Computed values

## magnesium hydrogen selenite (P21/c, #14), calculated at 300 K
r2SCAN results
force from third-order IFCs as % of that from second-order IFCs at classical thermal displacements: 17
four-phonon percentage of the total scattering rate of heat-carrying phonons: 24
coherences' conductivity κ_C as a percentage of total lattice thermal conductivity: 12

## C14H26N2O12Zn (P-1, #2), conduction electrons
HSE06 + SOC results
remark: The electrons are so heavy that they may hop rather than move in bands, which the calculation assumes
Seebeck coefficient α for a doping density of 1e+18/cm³ at room temperature: -706 μV/K
Seebeck coefficient α for a doping density of 1e+19/cm³ at room temperature: -508 μV/K
Seebeck coefficient α for a doping density of 1e+20/cm³ at room temperature: -308 μV/K
Seebeck coefficient α for a doping density of 1e+21/cm³ at room temperature: -96 μV/K

## Ta3Al2C(110) (P4132)/RhTe(10-10) (P63/mmc) junction
r2SCAN+rVV10 results
interface separation energy: 3.22 J/m2
minimum distance across the interface d_min: 2.41 Å
interfacial contact potential: -0.674 eV

## δ-gallium(II) selenide, uniaxially strained by +1% along [11-20]
evGW0@r2SCAN results
theoretical bandgap energy: 1.84 eV
observed: GaSe (P63mc): band gap 2.3 eV (film, 3 layers, 77 K, scanning tunnelling spectroscopy)

## DyNaSe2(10-14) surface (R-3m, #166), DyNaSe2-terminated, with DyNaSe2 beneath, from the bulk band edges
HSE06 results
remark: 4f levels left out
CBM depth below vacuum: 2.88 eV

## ScZnBa2Se5 (Cmc21, #36)
r2SCAN+rVV10 results
E_form: -1.75 eV/atom

## FrCmTe2 (P63/mmc)
HSE06 results
theoretical smallest direct gap: 2.01 eV
theoretical band gap in the presence of spin-orbit coupling: 1.75 eV

## rhombohedral B13C2
r2SCAN results
volume per atom: 7.4 A^3/atom

## YBaF5 (P4/mmm, #123)
r2SCAN results
formation energy relative to the convex hull: 31 meV per atom
cohesive energy (E_coh): 5.87 eV/atom
density: 5.40 g/cm3

## MnIr(112) (P4/mmm)/BAs(110) (F-43m) junction
r2SCAN+rVV10 results
minimum distance across the interface d_min: 2.03 Å
interface dipole (ID): -0.95 eV

## Cmcm ZrSi2(010) on Pmc21 AlGaN2(100) [wurtzite (11-20)]
r2SCAN+rVV10 results
minimum distance across the interface d_min: 2.16 Å
interface dipole (ID): -0.568 eV

## Pt3TeS8 (R-3m, #166)
r2SCAN+rVV10 results
EFG V_zz (Te): 10.1 ×10²¹ V/m²
η of the EFG at Te: 0.00

## Zn5Cd3S5Se3 (P3m1, #156)
PET-OMat-S+D3(BJ) (machine-learned potential) results
softest optical mode frequency at q = 0 (negative if unstable): 22.79 cm-1

## Y4.5In1.5WO12 (R-3, #148), randomly mixed alloy
HSE06 results
theoretical band gap in the presence of spin-orbit coupling: 4.47 eV

## Ga2SeTe2 (Imm2, #44), at 8 GPa
PET-MAD-S 1.6 (machine-learned potential) results
volume per atom: 25.0 A^3/atom

## Zn9Pd3Y (C2/m, #12)
r2SCAN results
number of 4d electrons per yttrium atom in filled states: 2.6
Y 4d-band center vs. E_F (occupied states): -2.33 eV
number of 4d electrons per palladium atom in filled states: 9.5
Pd 4d-band center vs. E_F (occupied states): -3.55 eV
number of 3d electrons per zinc atom in filled states: 10
Zn 3d-band center vs. E_F (occupied states): -7.53 eV

## IrO2F (Cc, #9)
r2SCAN results
theoretical band gap in the presence of spin-orbit coupling: 0.00 eV

## C4H6N14Ni (P-1, #2)
r2SCAN+rVV10 results
net magnetization: 0.096 T

## Bi2Ba2O5 (P4/mmm, #123)
HSE06 + SOC results
intrinsic σ/τ at room temperature: 12 ×10¹⁸ per Ω m s
intrinsic σ/τ at 600 K: 15 ×10¹⁸ per Ω m s
intrinsic σ/τ at 900 K: 19 ×10¹⁸ per Ω m s

## Sn2SrCs3Br9 (P-3m1, #164)
r2SCAN + SOC results
r2SCAN+SOC band gap: 2.09 eV

## BaSbF5 (Pbcm, #57)
r2SCAN results
temperature derivative of the valence band maximum energy at room temperature without thermal expansion: 0.86 meV/K
zero-point renormalization of the valence band maximum at fixed lattice parameters: 396 meV
valence band edge shift at room temperature (fixed lattice): 538 meV

## TiZr2Te6 (C2/m, #12)
r2SCAN+rVV10 results
4d-projected local density of states at the Fermi level per eV per zirconium atom: 0.40
3d-projected local density of states at the Fermi level per eV per titanium atom: 0.82
5s-projected local density of states at the Fermi level per eV per tellurium atom: 0.005
5p-projected local density of states at the Fermi level per eV per tellurium atom: 0.15

## La6GeP4 (Cmcm, #63)
r2SCAN+rVV10 results
volume per atom: 29.2 A^3/atom

## Sc3Sb2O2 (C2/m, #12)
r2SCAN results
unscreened plasma energy of the conduction electrons: 3.11 eV
minimum Drude plasma frequency over polarization directions: 0.42 eV
energy of the lowest plasmon mode: 6.12 eV
opaque-surface solar absorptance α_sol: 57 %
luminous transmittance T_lum for a 10 nm thin film: 36 %
width of the energy range where the principal components of Re ε differ in sign: 0.66 eV

## Ba2OI2 (Ibam, #72), hole carriers
HSE06 + SOC results
maximum power factor divided by relaxation time at room temperature: 5.4 ×10¹⁰ W/(m K² s)
maximum power factor divided by relaxation time at 600 K: 13 ×10¹⁰ W/(m K² s)
maximum power factor divided by relaxation time at 900 K: 18 ×10¹⁰ W/(m K² s)

## C9H6FNO3S (P-1, #2)
r2SCAN+rVV10 results
S NQCC (absolute value): 17.4 MHz
maximum sulfur nuclear quadrupole resonance (NQR) frequency: 8.84 MHz
EFG V_zz (F): 23.1 ×10²¹ V/m²
η of the EFG at F: 0.13

## a-Ga0.9Nb0.1O1.6/Si interface
r2SCAN results
remark: a learned potential made the glass; this method failed its lab check
dielectric layer mass density: 4.768 g/cm3
ε_∞ of the gate dielectric: 3.404

## Rh3Co3W2 (P-6m2, #187)
r2SCAN results
C11: 474 GPa
C12: 192 GPa
C13: 149 GPa
C33: 462 GPa
C44: 112 GPa

## Hf4O (Fdd2, #43)
r2SCAN results
E_form: -1.17 eV/atom

## elpasolite Cs2NaYBr6 (Fm-3m)
WC results
theoretical min. direct gap: 4.182 eV

## AlIrZr (Pnma, #62)
r2SCAN results
C11: 225 GPa
C12: 145 GPa
C13: 128 GPa
C22: 240 GPa
C23: 128 GPa
C33: 264 GPa

## Au2Ni3Y (P6/mmm, #191)
PBEsol results
softest optical mode frequency at q = 0 (negative if unstable): -33.40 cm-1